Ca5Mg2In [Pbam, #55] by DFT (r2SCAN) -> volume 33.3 Å³ per atom
SrInBF6 [P1, #1], free-standing 2D crystal, 1-layer slab by r2SCAN+rVV10 (remark: doubtful) -> surface electron affinity 3.37 eV
C12H8MnN4S2 [C2/c] by r2SCAN+rVV10 -> electron density of states mass 6.7 m_e, effective density of conduction states at 300 K 4.3e+20 per cm³, distance to the next conduction band of its spin 0.11 eV, hole density of states mass 18 m_e, effective density of valence states at 300 K 1.9e+21 per cm³, distance to the next valence band of its spin 0.48 eV
matlockite-type CaHBr (001)/monoclinic Ga2O3 (100) heterointerface by r2SCAN+rVV10 with HSE06 band edges -> valence offset (film less substrate) 0.702 eV, conduction offset (film less substrate) 1.69 eV
Sc3Ru2Zn [P4/mmm, #123] by HISS -> volume 17.2 Å³ per atom
amorphous (SiO2)0.72(CaO)0.28 by r2SCAN+rVV10 (remark: a learned potential made the glass) -> harmonic heat capacity (500 K) 0.932 J/(g K), harmonic heat capacity (600 K) 0.986 J/(g K)
shortite Na2Ca2(CO3)3 by hybrid DFT (HSE06) -> calculated least direct gap 6.66 eV, calculated band gap with spin-orbit coupling 6.66 eV [experimental value: optical gap 6.05 eV (powder, UV cutoff edge in diffuse reflectance)]
potassium tetrachloropalladate(II) [P4/mmm, #123] by AM05 (remark: doubtful) -> hole mass (harmonic mean over directions) 2.862 m_e
Bi2SnSe4 [R-3m, #166], Sn-119 Mossbauer data by r2SCAN+rVV10 -> isomer shift against CaSnO3 or SnO2 (Sn) 3.74 mm/s, quadrupole splitting (Sn) 0.01 mm/s, field gradient Vzz (Sn) -0.07 ×10²¹ V/m², field gradient's asymmetry (Sn) 0.00
CrB-type yttrium monosilicide by SevenNet-0 (machine-learned potential) -> shear modulus (Hill average) 36.84 GPa, Young's modulus (Hill average) 97.10 GPa, Poisson's ratio (Hill average) 0.318, longitudinal speed of sound in a polycrystal 5.561 km/s, transverse speed of sound in a polycrystal 2.874 km/s, elastic Debye temperature 343.0 K
La3Pt2CuIn3 [P-62m, #189] by DFT (r2SCAN) -> plasma energy 3.5 eV, root mean square Fermi speed 0.46 ×10⁶ m/s, states of both spins at Fermi level 0.52 per eV per atom, electron phonon coupling lambda 0.40, transport electron phonon coupling 0.43, phonon energy below which half of the transport coupling lies 9.9 meV
MgMnIn4Se8 [R3m, #160], temperature: 600 K by r2SCAN+rVV10 -> frequency below which heat is carried in 100 nm grains (50%) 33 cm-1, frequency below which heat is carried in 100 nm grains (90%) 87 cm-1
MnAlPb [Pnma, #62] by DFT (PBEsol) -> energy of formation 0.29 eV per atom
Ta5Nb4Rh2 [C2/m, #12] by DFT (r2SCAN) -> permittivity at 633 nm (ε1) -10, permittivity at 633 nm (ε2) 29
MnGa2S4 [I-4], at 600 K by DFT (r2SCAN) -> frequency below which heat is carried (50%) 48 cm-1, frequency below which heat is carried (90%) 83 cm-1
YCoGa [Pnma, #62], (001) slab, Y-terminated, with Ga beneath by DFT (r2SCAN) -> work function 2.95 eV
Ta2Ti [I4/mmm] by MS-PBEl -> density of states within about 0.2 eV of the Fermi level 1.782 states/eV per atom, mean Fermi velocity 3.235 10⁵ m/s
LaAsP4 [P21/m, #11] by DFT (r2SCAN) -> bulk over shear modulus 1.97, longitudinal sound speed 4.96 km/s, transverse sound speed 2.73 km/s, mean sound speed 3.04 km/s, Debye temperature 318 K, minimum lattice thermal conductivity 0.71 W/(m K)
Co5Ga3 [Cmmm, #65] by DFT (r2SCAN) -> percent change of axes for 1 percent of volume (a) 0.34, percent change of axes for 1 percent of volume (b) 0.34, percent change of axes for 1 percent of volume (c) 0.32
NaLi2LaCl6 [R3, #146] by hybrid DFT (HSE06) -> calculated band gap 6.52 eV
YPd4As2 [P42/mnm, #136] by DFT (r2SCAN) -> shear modulus 37.7 GPa, Young's modulus 104 GPa, Poisson ratio 0.38, density 9.21 g/cm³, hydrostatic bulk modulus 144 GPa, universal anisotropy index 0.32
Li4InOsO6 [C2, #5] by DFT (r2SCAN) -> energy above hull 21 meV/atom, cohesive energy 4.66 eV/atom, density 6.05 g/cm³, formation energy with spin-orbit coupling -1.834 eV/atom
NaCoCl4 [P-1, #2] by hybrid DFT (HSE06) -> calculated least direct gap 2.35 eV
Sr2La [P4/nmm, #129], (001) slab by DFT (r2SCAN) -> work function 2.59 eV